DFT results

Within LDA, rock-salt magnesium selenide (remark: without LO-TO splitting) is found to have a highest zone-center phonon of 197 cm-1.
TiNbC2 [P4/mmm] was studied in PET-OMAD-S (machine-learned potential) (remark: without LO-TO splitting), where its highest zone-center phonon equals 620 cm-1.
Within r2SCAN+rVV10, TaO2F [Pmma] (remark: without LO-TO splitting) is found to have a highest zone-center phonon of 985 cm-1.
Within PBEsol, ilmenite-type potassium metaantimonate (remark: without LO-TO splitting) is found to have a highest zone-center phonon of 635 cm-1.
KNbWO6 [P2] was studied in r²SCAN (remark: without LO-TO splitting), where its highest zone-center phonon equals 971 cm-1.
Hf2TiZrN4 [I-4m2] was studied in PET-MAD-S 1.6 (machine-learned potential) (remark: without LO-TO splitting), where its highest zone-center phonon equals 548 cm-1.
KAlSi [F-43m] was studied in PBEsol (remark: without LO-TO splitting), where its highest zone-center phonon equals 303 cm-1.
As measured, AlN (F-43m) has a highest zone-centre phonon of 646 cm⁻¹ (film, infrared spectroscopic ellipsometry). Within PBEsol, wurtzite aluminum nitride [P63mc] (-0.75% biaxial strain in the (0001) plane) (remark: without LO-TO splitting) is found to have a highest zone-center phonon of 722 cm-1.
Sc2InN3 [I4/mmm] was studied in PET-OMAD-S (machine-learned potential) (remark: without LO-TO splitting), where its highest zone-center phonon equals 572 cm-1.
Within r²SCAN, InAuCuSn [P3m1] (remark: without LO-TO splitting) is found to have a highest zone-center phonon of 202 cm-1.
TiSi2C3 [I-4m2] (+0.5% biaxial strain in the (001) plane) was studied in PBEsol (remark: without LO-TO splitting), where its highest zone-center phonon equals 816 cm-1.
CaCl2-type calcium bromide [Pnnm] was studied in PET-OMAD-S (machine-learned potential) (remark: without LO-TO splitting), where its highest zone-center phonon equals 206 cm-1.
Measurements on MgS (Fm-3m) find a highest zone-centre phonon of 240 cm⁻¹ (infrared spectroscopy). wurtzite magnesium sulfide was studied in PET-OMat-S (machine-learned potential) (remark: without LO-TO splitting), where its highest zone-center phonon equals 326 cm-1.
As measured, GaSb (F-43m) has a highest zone-centre phonon of 226 cm⁻¹ (by Raman scattering, on a bulk sample). zinc-blende GaSb [F-43m] (+1% biaxial strain in the (001) plane) was studied in PET-MAD-S 1.6 (machine-learned potential) (remark: without LO-TO splitting), where its highest zone-center phonon equals 218 cm-1.
half-Heusler ScPtSb [F-43m] was studied in r²SCAN (remark: without LO-TO splitting), where its highest zone-center phonon equals 228 cm-1.
Within PBEsol, VNbCN [P3m1] (remark: without LO-TO splitting) is found to have a highest zone-center phonon of 701 cm-1.
Within r²SCAN, Sr2O(CO3) [Amm2] (remark: without LO-TO splitting) is found to have a highest zone-center phonon of 1466 cm-1.
Experimentally, Li2O (Fm-3m) has a highest zone-centre phonon of 520 cm⁻¹ (antifluorite, powder, Raman spectroscopy). Within PBEsol, antifluorite lithium oxide (remark: without LO-TO splitting) is found to have a highest zone-center phonon of 539 cm-1.
LiCaLaSe3 [Imm2] was studied in r2SCAN+rVV10 (remark: without LO-TO splitting), where its highest zone-center phonon equals 208 cm-1.
MgZnO2 [R-3m] (-1.6% uniaxial strain along [1-100]) was studied in rigid-ion Morse (force field) (remark: without LO-TO splitting), where its highest zone-center phonon equals 712 cm-1.
Within r2SCAN+SOC, MoAl2 [P6/mmm] (remark: without LO-TO splitting) is found to have a highest zone-center phonon of 426 cm-1.
WTiC2 [Pmm2] was studied in PBEsol (remark: without LO-TO splitting), where its highest zone-center phonon equals 640 cm-1.
Within r²SCAN, Y2(SO4)3 (yttrium(III) sulfate) [Pbcn] (remark: without LO-TO splitting) is found to have a highest zone-center phonon of 1274 cm-1.
half-Heusler NbRuSb [F-43m] was studied in PBEsol (remark: without LO-TO splitting), where its highest zone-center phonon equals 233 cm-1.
When SrF2 (Fm-3m) is measured, the highest zone-centre phonon is 383 cm⁻¹ (fluorite, 300 K). cubic strontium fluoride was studied in PBEsol (remark: without LO-TO splitting), where its highest zone-center phonon equals 284 cm-1.
In experiments on ZrGeO4 (I41/a), the highest zone-centre phonon is 802 cm⁻¹ (powder, Raman spectroscopy). scheelite-type zirconium germanate was studied in PBEsol (remark: without LO-TO splitting), where its highest zone-center phonon equals 764 cm-1.
Within PBEsol, BeCdSSe [P3m1] (-1.2% biaxial strain in the (0001) plane) (remark: without LO-TO splitting) is found to have a highest zone-center phonon of 516 cm-1.
Within PET-OMAD-S (machine-learned potential), ZrRuNb2N4 [P-6m2] (remark: without LO-TO splitting) is found to have a highest zone-center phonon of 641 cm-1.
Within PBEsol+D3, Cd4STe3 [Pmm2] (remark: without LO-TO splitting) is found to have a highest zone-center phonon of 279 cm-1.
B2 RuGa [Pm-3m] (+1% biaxial strain in the (110) plane) was studied in PET-MAD-S 1.6 (machine-learned potential) (remark: without LO-TO splitting), where its highest zone-center phonon equals 217 cm-1.
Within r²SCAN, double perovskite Sr2DyNbO6 (remark: without LO-TO splitting) is found to have a highest zone-center phonon of 785 cm-1.
Experimentally, CuInSe2 (I-42d) has a highest zone-centre phonon of 212 cm⁻¹ (unpolarised far-infrared reflectivity). CuInSe2 (copper indium diselenide) [R-3m] was studied in PBE (remark: without LO-TO splitting), where its highest zone-center phonon equals 300 cm-1.